Reported measurements

## CrH6C5NClO3 (Cc, 68 atoms per cell, 120 K, diffraction)
Measured results
volume of the conventional unit cell: 806.9 Å³

## HfPd3 (P63/mmc, Z = 4, diffraction)
Measured results
volume of the conventional unit cell: 249.2 Å³

## LaCo2B2 (ThCr2Si2 type, I4/mmm, 10 atoms per cell, polycrystal, powder X-ray diffraction)
Measured results
volume of the conventional unit cell: 132.9 Å³

## Ba4NaSb3O12 (Im-3m, 40 atoms per cell, 298 K, diffraction)
Measured results
volume of the conventional unit cell: 567.4 Å³

## CeRu4Sn6 (tetragonal, non-centrosymmetric, I-42m, Z = 2, single crystal, diffraction)
Measured results
volume of the conventional unit cell: 461.7 Å³

## Ba3Sn2P4 (P21/c, Z = 4, diffraction)
Measured results
volume of the conventional unit cell: 1103 Å³

## TlCl (Pm-3m, 2 atoms per cell, 298 K)
Measured results
volume of the conventional unit cell: 56.73 Å³

## Mn3Ge2H12S7N4 (Pbcn, 112 atoms per cell, 293 K, diffraction)
Measured results
volume of the conventional unit cell: 1617 Å³

## NiO (cubic, Fm-3m, Z = 4, powder, 298 K, crystallite size 13.6 nm, X-ray diffraction)
Measured results
volume of the conventional unit cell: 73.09 Å³

## BaP2O6 (P21/c, Z = 4, diffraction)
Measured results
volume of the conventional unit cell: 501.9 Å³

## BiIn (PbO type, P4/nmm, 4 atoms per cell, neutron powder diffraction)
Measured results
volume of the conventional unit cell: 120 Å³

## InAgP2Se6 (P-31c, Z = 2, diffraction)
Measured results
volume of the conventional unit cell: 485.2 Å³

## C5H9O3N (P21212, Z = 4, 105 K, diffraction)
Measured results
volume of the conventional unit cell: 688.7 Å³

## Co2HfSn (AlCu2Mn type, Fm-3m, 16 atoms per cell, powder)
Measured results
volume of the conventional unit cell: 238.4 Å³

## Bi4Te2S (R-3m, hexagonal axes, Z = 3, X-ray diffraction)
Measured results
volume of the conventional unit cell: 661.7 Å³

## NH4I (B25 tetragonal, P4/nmm, Z = 2, below -42.5 C)
Measured results
volume of the conventional unit cell: 166.9 Å³

## CsReCl4O2 (P21/c, 32 atoms per cell, 110 K, diffraction)
Measured results
volume of the conventional unit cell: 798.6 Å³

## IrSbS (P213, Z = 4, X-ray diffraction)
Measured results
volume of the conventional unit cell: 218.9 Å³

## TiFe2 (hexagonal, P63/mmc, 12 atoms per cell)
Measured results
volume of the conventional unit cell: 154.5 Å³

## PuPt2 (MgCu2 type, Fd-3m, 24 atoms per cell)
Measured results
volume of the conventional unit cell: 444.4 Å³

## Rb2NbCl6 (Fm-3m, Z = 4, 300 K, powder X-ray diffraction)
Measured results
volume of the conventional unit cell: 1022 Å³

## Eu5SiCl6O4 (C2/c, 64 atoms per cell, diffraction)
Measured results
volume of the conventional unit cell: 1365 Å³

## Sb2Te3 (R-3m, hexagonal axes, 15 atoms per cell, powder, XRD Rietveld refinement)
Measured results
volume of the conventional unit cell: 480.5 Å³

## Gd2Si3O3N4 (P-421m, 24 atoms per cell)
Measured results
volume of the conventional unit cell: 289.9 Å³

## Fe3O4 (Fd-3m, 56 atoms per cell, 12 K, diffraction)
Measured results
volume of the conventional unit cell: 590 Å³

## KTbMo2O8 (Pbcn, Z = 4, 100 K, diffraction)
Measured results
volume of the conventional unit cell: 735.9 Å³

## Sr5Zr3F22 (P21212, Z = 2, diffraction)
Measured results
volume of the conventional unit cell: 809.6 Å³

## SrAlF5 (I4, Z = 16, diffraction)
Measured results
volume of the conventional unit cell: 1512 Å³

## CaCrO4 (chromatite, I41/amd, 24 atoms per cell)
Measured results
volume of the conventional unit cell: 329.9 Å³

## DyFe4P12 (filled skutterudite, Im-3, Z = 2)
Measured results
volume of the conventional unit cell: 472.6 Å³

## C6H9N3O2 (P212121, 80 atoms per cell, single crystal, 298 K, single-crystal X-ray diffraction)
Measured results
volume of the conventional unit cell: 710.9 Å³

## ErCo3B2 (P6/mmm, Z = 1, X-ray diffraction)
Measured results
volume of the conventional unit cell: 65.55 Å³